When a (10-10)-oriented ErPdZn surface (P-62m, No. 189) (top layer Zn, then Pd and, on the other side, top layer ErPdZn, then Zn) is calculated with r2SCAN, the mean surface energy is 1.35 J/m² and the mean tensile surface stress averaged over directions is 0.4 N/m.

We ran r²SCAN+rVV10 with HSE06 band edges on Pbcn W2C(101) on P63mc InN(0001)A (remark: this method failed a lab check: a barrier's change between two metals on one substrate) and found that its electron barrier is -0.79 eV and its hole barrier is 1.47 eV.

We ran r²SCAN+rVV10 on Rb3UPu2Te6 (C2/m, No. 12) and found that its electrons per atom (filled shells, Rb 4p) is 6.0, its band centre from the valence band top (filled shells, Rb 4p) is -11.92 eV, its electrons per atom (filled shells, U 6d) is 2.0, its electrons per atom (filled shells, U 5f) is 3.1, its band centre from the valence band top (filled shells, U 5f) is -0.39 eV and its electrons per atom (filled shells, Pu 6d) is 2.0.

When Ho3CuGeS7 (P6_3, No. 173) is calculated with r2SCAN, the largest longitudinal e is 1.69 C/m², the largest longitudinal d is 63.2 pC/N, the largest shear d is 66.6 pC/N, the size of hydrostatic d is 20.1 pC/N, the largest longitudinal g is 247 mV m/N and the largest thickness coupling k2 is 24.4 %.

When V2PdAg (P4/mmm, No. 123) is calculated with r2SCAN, the volume is 14 Å³/atom.

When BaCu2Te2 (Fddd) is calculated with r²SCAN+rVV10, the electron density of states mass is 1.1 m_e, the effective density of conduction states at 300 K is 2.9e+19 per cm³, the distance to the next conduction band is 0.00 eV, the hole mass is 0.46 m_e, the hole density of states mass is 0.69 m_e and the effective density of valence states at 300 K is 1.4e+19 per cm³.

We ran r2SCAN on CsCu3TiS4 (P21/m) and found that its hole mass (along b) is 0.80 m_e, its hole mass (at 2° from a) is 1.0 m_e and its hole mass (at 2° from the normal to the ab plane) is 25 m_e.

We ran LDA on MgScIrNi (F-43m, No. 216) and found that its density of states within about 0.2 eV of the Fermi level is 0.341 states/eV per atom, its mean Fermi velocity is 4.167 10⁵ m/s, its Drude plasma energy (mean over directions) is 3.390 eV and its resistivity times mean free path, ρλ (mean over directions) is 22.83 10⁻¹⁶ Ω m².

When ZrTe3O8 (Ia-3) is measured, a = 11.308 Å (293 K, diffraction). When ZrTe3O8 (Ia-3) is calculated with revPBE+D3, the lattice constant a is 11.216 Å.

When MgSc2O4 (Fd-3m, No. 227) is calculated with r2SCAN, the mean Bader charge (Mg) is 1.76 e, the mean Bader charge (Sc) is 2.07 e and the mean Bader charge (O) is -1.47 e.

We ran r2SCAN on AgHgVO4 (P2_1/c, No. 14) and found that its density is 6.91 g/cm³, its energy above competing phases is 8 meV/atom and its cohesive energy is 4.21 eV/atom.

We ran r2SCAN on Ti2PdP2 (P63/mmc) and found that its colour CIELAB (L*) is 75, its colour CIELAB (a*) is 3, its colour CIELAB (b*) is 1 and its colour CIELAB (C*) is 3.